[vdW-DF-cx] BaSeS (space group Cc): ΔE_f = -1.47 eV atom⁻¹
[MACE-MPA-0 (machine-learned potential)] scheelite-type HfSiO4: ΔE_f = -3.28 eV atom⁻¹ [measured: HfSiO4 (I41/amd): formation enthalpy = -2050 kJ/mol (powder, 298 K, drop solution calorimetry)]
[r2SCAN] NaReO4 (space group I41/amd): ΔE_f = -1.96 eV atom⁻¹ [measured: NaReO4 (I41/a): formation enthalpy = -1.826 eV/atom (evaluated thermochemical data)]
[rev-vdW-DF2] Ba2SbTe2F3 (space group Aem2): ΔE_f = -2.51 eV atom⁻¹
[r²SCAN+rVV10] CaCs2F4 (space group I4/mmm, no. 139): ΔE_f = -3.55 eV atom⁻¹
[r²SCAN+rVV10] KP2 (space group Cmcm, no. 63): ΔE_f = -0.43 eV atom⁻¹
[r2SCAN] CeRe4B4 (space group P42/n): ΔE_f = -0.39 eV atom⁻¹
[r2SCAN] Ga3K (space group I-4m2, no. 119): ΔE_f = -0.23 eV atom⁻¹
[r²SCAN+U] Fe2CaO4 (space group I-4, no. 82): ΔE_f = -2.07 eV atom⁻¹ [measured: Fe2CaO4 (Pnma): formation enthalpy = -1480 kJ/mol, or -2.19 eV/atom (298 K, thermochemical tables)]
[HSE06+D3] WTe2 (space group R3m, no. 160): ΔE_f = -0.12 eV atom⁻¹ [measured: WTe2 (Pmn21): formation enthalpy = -38 kJ/mol (single crystal, 298.15 K, fluorine combustion calorimetry)]
[r2SCAN] NbK3H6 (space group P21/c, no. 14): ΔE_f = -0.15 eV atom⁻¹
[PET-OMAD-S (machine-learned potential)] HfZrN2 (space group P-6m2): ΔE_f = -1.93 eV atom⁻¹
[PBE] CsSb2F7 (space group C2/c): ΔE_f = -2.47 eV atom⁻¹
[r2SCAN] RbAu5 (space group P6/mmm): ΔE_f = -0.21 eV atom⁻¹
[PBE] wurtzite InSb (space group P63mc), started as wurtzite: ΔE_f = -0.12 eV atom⁻¹ [measured: InSb (zincblende, F-43m): formation enthalpy = -30.5 kJ/mol, or -0.158 eV/atom (300 K)]
[r²SCAN+rVV10] Au3In2 (space group P-3m1): ΔE_f = -0.20 eV atom⁻¹
[r2SCAN] RhLi2P (space group P63/mmc, no. 194): ΔE_f = -0.66 eV atom⁻¹
[r2SCAN] Y4Mg4H (space group P4/mmm): ΔE_f = -0.17 eV atom⁻¹
[PBE] TaTi3C4 (space group Pm-3m): ΔE_f = -0.88 eV atom⁻¹
[r2SCAN] Pd3Pb (space group Pm-3m): ΔE_f = -0.32 eV atom⁻¹ [measured: formation enthalpy = -118.4 kJ/mol (high-temperature direct synthesis calorimetry)]
[r2SCAN] ReVO6 (space group I4, no. 79): ΔE_f = -1.97 eV atom⁻¹
[r²SCAN+rVV10] Al2Ag5Cu (space group P4/mmm, no. 123): ΔE_f = -0.06 eV atom⁻¹
[LDA] D022 Al3Ta (space group I4/mmm, no. 139): ΔE_f = -0.34 eV atom⁻¹ [measured: formation enthalpy = -95.3 kJ/mol (298 K, Knudsen effusion mass spectrometry)]
[r2SCAN] Si3N4 (space group P2/m, no. 10): ΔE_f = -1.23 eV atom⁻¹ [measured: Si3N4 (β, P63): formation enthalpy = -852 kJ/mol, or -1.261 eV/atom]